First-principles data

monoclinic barium silver molybdenum oxide Ba2AgMoO6 in C2/m / hybrid DFT (HSE06) / magnitude of the largest Ag magnetic moment within atomic spheres 0.49 μB / magnitude of the largest O magnetic moment within atomic spheres 0.10 μB
orthorhombic sodium magnesium rhodium fluoride Na2MgRhF8 in Cmmm / hybrid DFT (HSE06) / magnitude of the largest Rh magnetic moment within atomic spheres 0.61 μB
rhombohedral Sc7BBr12 in R-3 / hybrid DFT (HSE06) / magnitude of the largest Sc magnetic moment within atomic spheres 0.53 μB / magnitude of the largest B magnetic moment within atomic spheres 0.13 μB
rhombohedral lithium scandium tantalum sulfide Li4Sc3TaS8 in R-3m / hybrid DFT (HSE06) / magnitude of the largest Ta magnetic moment within atomic spheres 0.85 μB
Ba4HoPt3O12 in C2/m / hybrid DFT (HSE06) (remark: 4f moments left out) / magnitude of the largest Pt magnetic moment within atomic spheres 0.14 μB / magnitude of the largest O magnetic moment within atomic spheres 0.11 μB
orthorhombic sodium iron fluoride NaFeF3 in Pnma / hybrid DFT (HSE06) / magnitude of the largest Fe magnetic moment within atomic spheres 3.44 μB; vs expt.: ordered moment = 4.25 μB (for Fe, at 2 K, by neutron diffraction, on a powder)
monoclinic strontium iron molybdenum oxide Sr2FeMoO6 in P2_1/c / hybrid DFT (HSE06) / magnitude of the largest Fe magnetic moment within atomic spheres 3.98 μB / magnitude of the largest Mo magnetic moment within atomic spheres 0.43 μB
monoclinic Fe2Se3O12 in P2_1/c / hybrid DFT (HSE06) / magnitude of the largest Fe magnetic moment within atomic spheres 4.08 μB
monoclinic Pa3K4Si4O17 in C2/m / hybrid DFT (HSE06) / magnitude of the largest Pa magnetic moment within atomic spheres 0.74 μB
monoclinic calcium vanadium oxide Ca3V2O7 in Cm / hybrid DFT (HSE06) / magnitude of the largest V magnetic moment within atomic spheres 0.77 μB
trigonal chromium neptunium molybdenum oxide CrNpMoO6 in P-31c / hybrid DFT (HSE06) / magnitude of the largest Cr magnetic moment within atomic spheres 2.44 μB / magnitude of the largest Mo magnetic moment within atomic spheres 1.68 μB / magnitude of the largest Np magnetic moment within atomic spheres 1.45 μB
CrZrF6 in I4/mmm / hybrid DFT (HSE06) / magnitude of the largest Cr magnetic moment within atomic spheres 3.18 μB
monoclinic TiFeZnLaO6 in Pc / hybrid DFT (HSE06) / magnitude of the largest Fe magnetic moment within atomic spheres 3.86 μB / magnitude of the largest O magnetic moment within atomic spheres 0.17 μB
defect pyrochlore Fe2RbF6 / hybrid DFT (HSE06) / magnitude of the largest Fe magnetic moment within atomic spheres 4.10 μB / magnitude of the largest F magnetic moment within atomic spheres 0.12 μB
orthorhombic potassium lead chromium fluoride KPbCr2F9 in Pnma / hybrid DFT (HSE06) / magnitude of the largest Cr magnetic moment within atomic spheres 2.40 μB
orthorhombic chromium vanadium oxide CrVO4 in Pmn2_1 / hybrid DFT (HSE06) / magnitude of the largest Cr magnetic moment within atomic spheres 2.40 μB / magnitude of the largest V magnetic moment within atomic spheres 0.16 μB; vs expt.: CrVO4 (Cmcm): ordered moment = 2.1 μB (for Cr, 4.2 K)
Rb2PbNiBr6 in Fm-3m / hybrid DFT (HSE06) / magnitude of the largest Ni magnetic moment within atomic spheres 1.62 μB
orthorhombic ReBa3O5Cl2 in Cmcm / hybrid DFT (HSE06) / magnitude of the largest Re magnetic moment within atomic spheres 0.35 μB
triclinic C10H12CuN4O6 in P-1 / hybrid DFT (HSE06) / magnitude of the largest Cu magnetic moment within atomic spheres 0.74 μB
orthorhombic tin tantalum vanadium oxide SnTaV2O8 in Cmmm / hybrid DFT (HSE06) / magnitude of the largest V magnetic moment within atomic spheres 1.48 μB
trigonal cesium silver rhodium fluoride CsAgRhF6 in P312 / hybrid DFT (HSE06) / magnitude of the largest Rh magnetic moment within atomic spheres 0.62 μB
monoclinic CdNpO8Te2 in C2/m / hybrid DFT (HSE06) / magnitude of the largest Np magnetic moment within atomic spheres 0.81 μB
AcHgH2F8 in P-1 / hybrid DFT (HSE06) / magnitude of the largest Hg magnetic moment within atomic spheres 0.33 μB / magnitude of the largest F magnetic moment within atomic spheres 0.17 μB
SrAuF6 in P-1 / hybrid DFT (HSE06) / magnitude of the largest Au magnetic moment within atomic spheres 0.41 μB / magnitude of the largest F magnetic moment within atomic spheres 0.21 μB